Simulation summary

## tetragonal caesium tin bromide, -1.5% biaxial strain in the (001) plane
HSE06 results
V/N: 38.9 Å³/atom

## BiBaSbB2O7 [R3, no. 146]
PBEsol results
V/N: 14.0 Å³/atom

## Zn3FeTi8 [P4/mmm, no. 123]
r2SCAN results
V/N: 15.6 Å³/atom

## matlockite-type barium hydride chloride
r²SCAN+rVV10 results
V/N: 22.9 Å³/atom
measured: volume = 23.29 Å³/atom (diffraction)

## V4FeMo3 [Fmmm]
r²SCAN+rVV10 results
V/N: 13.6 Å³/atom

## zinc molybdenum oxide [C2/m, no. 12]
r²SCAN+U results
V/N: 13.4 Å³/atom
measured: ZnMoO4 (P-1): volume = 14.27 Å³/atom (diffraction)

## NaCa2AlSe4 [Pmn21]
r2SCAN results
V/N: 25.5 Å³/atom

## Bi3AlBa3 [Cmce, no. 64]
r²SCAN+rVV10 results
V/N: 40.4 Å³/atom

## AuCaBaSi3 [Fmmm, no. 69]
r2SCAN results
V/N: 24.0 Å³/atom

## W2P3 [P-6m2]
rev-vdW-DF2 results
V/N: 15.7 Å³/atom

## Ag2MgLa [Fm-3m, no. 225]
r2SCAN results
V/N: 23.6 Å³/atom

## CdGeTeO6 [P312, no. 149]
r2SCAN results
V/N: 12.0 Å³/atom

## α-germanium(II) selenide [Pnma, no. 62]
AM05 results
V/N: 22.4 Å³/atom
measured: volume = 22.57 Å³/atom (diffraction)

## Cu3Mo2O8(OH)2 [P-1]
r²SCAN+U results
V/N: 12.2 Å³/atom
measured: volume = 12.19 Å³/atom (296 K, diffraction)

## PS3F [Pc, no. 7]
r²SCAN+rVV10 results
V/N: 22.4 Å³/atom

## Mg3PdCu2In3 [P-62m]
r2SCAN results
V/N: 18.2 Å³/atom